r2SCAN meta-GGA gives Ba$_2$Zn$_3$AlGe$_4$ (P-4m2) a volume per atom of 21.8 Å³ per atom. r2SCAN+U gives Zn$_2$FeScO$_5$ (Pca2$_1$) a volume per atom of 11.6 Å³ per atom. r2SCAN+U gives CuMn$_2$O$_6$ (Pnnm) a volume per atom of 9.3 Å³ per atom. DFT (PBEsol) gives Sr$_2$SH$_2$ (I4/mmm) a volume per atom of 18.2 Å³ per atom. r2SCAN meta-GGA gives NiO$_2$ (nickel(IV) oxide) (C2/m) a volume per atom of 9.1 Å³ per atom. r2SCAN meta-GGA predicts that YZr2Ga2 (P4/mbm) has a volume per atom of 21.4 Å³ per atom. r2SCAN meta-GGA gives ordered Zr$_{0.5}$Ti$_{0.5}$As (P-6m2) a volume per atom of 18.9 Å³ per atom. As measured, TmCd (Pm-3m) has a volume of 24.21 Å³/atom (diffraction). HSE06 hybrid DFT predicts that CsCl-type TmCd (Pm-3m) has a volume per atom of 25.1 Å³ per atom. DFT (PBEsol) gives Ba2H2O2BrCl (P3m1) (1 + 1 superlattice) a volume per atom of 22.0 Å³ per atom. r2SCAN+rVV10 gives Fr$_3$P$_2$Cl$_9$ (P-3m1) a volume per atom of 29.9 Å³ per atom. r2SCAN meta-GGA gives CaAu$_3$Ge (I4mm) a volume per atom of 21.2 Å³ per atom. r2SCAN meta-GGA predicts that GdUIr$_2$ (P2$_1$/m) has a volume per atom of 21.4 Å³ per atom. HSE06+D3 gives PF$_3$ (phosphorus(III) fluoride) (R-3) a volume per atom of 18.8 Å³ per atom. HISS gives TaMoPt$_4$ (Pmmm) a volume per atom of 15.1 Å³ per atom. HSE06 hybrid DFT gives SrFeIrSe$_6$ (P312) (remark: doubtful) a volume per atom of 23.9 Å³ per atom. r2SCAN meta-GGA gives K$_7$Mg$_7$H$_8$F$_{13}$ (P-4m2) a volume per atom of 12.6 Å³ per atom.